First-principles data

Crystal & Symmetry & System & Functional & Result & measured \\
\hline
K3NaTl4Br8 & R-3m, #166 & - & r2SCAN+rVV10 & VBM-referenced center of mass of the occupied Br 4p partial DOS -1.51 eV & - \\
Mg4AgIn3 & P4/mmm & - & r²SCAN & reflectivity (450 nm) 78 %; reflectivity (550 nm) 86 %; reflectivity (633 nm) 88 %; reflectivity (650 nm) 88 % & - \\
Ni9IrGa2 & P4/mmm & - & r²SCAN & DOS at EF 0.91 per eV per atom & - \\
TlI-type tin monosulfide & - & biaxial ε∥ = +1%, (001) plane & PET-OMAD-S (machine-learned potential) & volume 23.3 Å³ per atom & unstrained SnS (Pnma): volume 24.54 Å³/atom (diffraction) \\